Simulation summary

Formula  Space group  Case  lab value  Functional  Volume [Å³ per atom]
Ce5ON4  Immm  -  -  DFT-r2SCAN  16.4
CsI2  C2/m  -  -  WC  52.7
delta-Sb2Te  -  +1.6% uniaxial deformation along [1-100]  -  r2SCAN+D3(BJ)  31.8
Mg3VO4  Cmmm  -  -  r2SCAN+U  9.5
TiZrPtS6  P3m1  -  -  rev-vdW-DF2  20.0
B2AsSb  P-4m2  -  -  PBEsol+D3  15.8
Rb4PmAc3O8  R-3m  -  -  DFT-r2SCAN  20.7
ordered Cd0.5Hg0.5Se  P4/mmm  -  -  DFT-r2SCAN  23.3
LaBi3S6  P21/m  -  -  r2SCAN+rVV10  26.0
KBiF4  P4/mmm  -  -  DFT-r2SCAN  16.4
La4Pd2Zn2BC  I4/mmm  -2.4% uniaxial deformation along [100]  -  DFT-r2SCAN  23.2
ordered Hg0.5Zn0.5Se0.75Te0.25  C2  -  -  Stillinger-Weber (force field)  26.7
Na3LiCa4Tl4Sn4  P-43m  -  -  DFT-r2SCAN  27.2
NaLiHgO2  Cccm  -  -  DFT-r2SCAN  17.1
SeO2  P42/mbc  -  volume 14.65 Å³/atom (173 K, diffraction)  HSE06+D3(BJ)  14.4
Ti2Ag3  C2/m  -  -  r2SCAN+rVV10  16.9